Computed values

Compound, Symmetry, Case, Method, Calculated band gap [eV], experimental value
GaAl2P2As, P3m1, +1% biaxial strain in the (0001) plane, PBE0, 2.88, -
Li2(H2PO4)2·H2O, P1, -, r²SCAN+D4, 5.83, -
Ba₃H₂I₄, "P2₁/m, monoclinic", -, r²SCAN+rVV10, 3.12, -
Cs4UO5, I4, -, HSE06 hybrid DFT, 3.89, -
Nb-Be compound Nb₃Be₂, "P4/mbm, tetragonal", -, r2SCAN meta-GGA, 0.00, "band gap = 0 eV (tetragonal, a metal, no gap)"
LiPS₄Zn, "I4̄, tetragonal", under 4.5 GPa, HSE06 hybrid DFT, 3.56, "LiPS4Zn (I-4) at ambient pressure: band gap = 3.38 eV (powder, optical gap)"
rubidium nitride RbN₂, "I4/mmm, tetragonal", -, revPBE, 0.00, -
PbUO4, R-3m, -, HSE06 hybrid DFT, 3.03, -
cesium lutetium selenide CsLu₅Se₈, "Immm, orthorhombic", -, HSE06 hybrid DFT, 2.19, -
AlPO4, P-421c, -, DD-r²SCANH, 11.27, AlPO4 (phase not stated): optical gap = 8.1 eV
2H-LiNbS₂, -, under 6 GPa, TASK, 1.01, -
Hf₂IPSi₂, "P4mm, tetragonal", "+2% [001] uniaxial strain, lateral dimensions fixed", AM05, 0.00, -
GeOS, Pmc21, -, r²SCAN+D4, 3.24, -
BC₄NaO₈, "Cmcm, orthorhombic", -, HSE06 hybrid DFT, 5.41, -
V8O7F2, P-3m1, -, r²SCAN+rVV10, 1.82, -
B2 W₀.₅Mo₀.₅, -, -, PW91, 0.00, -
ordered Hf₀.₅Ti₀.₅Cl₂, "Pmmn, orthorhombic", -, HSE06 hybrid DFT, 1.25, -
rubidium sodium telluride RbNaTe, "P4/nmm, tetragonal", -, evGW0, 4.04, -
potassium sodium indium hydride K₂NaInH₆, "Fm3̄m, cubic", -, r²SCANh, 2.33, -
zirconium copper arsenide ZrCu₃As₂, "P3̄m1, trigonal", -, r2SCAN meta-GGA, 0.00, -
cooperite (PtS), -, -3% (001) biaxial strain, GW (G0W0@PBE), 0.95, unstrained PtS (P42/mmc): band gap = 0.64 eV (thermal gap)
2H-MoTe₂, -, "two-dimensional crystal, 2 ML", HSE06@PBE, 1.37, "MoTe2 (P63/mmc): optical gap = 1.15 eV (film, 2 layers, 2 K, photoluminescence)"
barium lead tin oxide BaPbSnO₃, "P2₁/m, monoclinic", -, HSE06 hybrid DFT, 1.64, -
cesium cobalt tantalum selenide CsCo₂TaSe₆, "P3̄1m, trigonal", -, HSE06 hybrid DFT, 0.91, -
Li-Os-Pt compound LiOsPt₂, "P6̄m2, hexagonal", -, r2SCAN meta-GGA, 0.00, -
cesium potassium antimonide Cs₂KSb, "F4̄3m, cubic", -, r²SCAN+rVV10, 1.49, -
cesium hafnium oxide Cs₂Hf₄O₉, "P2₁/m, monoclinic", -, r²SCANh, 5.32, -
Li-Ru-Sn compound LiRu₂Sn, "Fm3̄m, cubic", -, r2SCAN meta-GGA, 0.00, -
silver mercury gold sulfide AgHgAuS₂, "C2/c, monoclinic", -, r²SCAN+rVV10, 1.02, -
tetragonal CdF₃Rb, -, -, r2SCAN meta-GGA, 4.00, -
MgCdSe2, R3m, -, DFT (PBEsol), 1.25, -
Mn-Ni-In-Sn compound Mn₂Ni₄InSn, "P4mm, tetragonal", -, r2SCAN meta-GGA, 0.00, -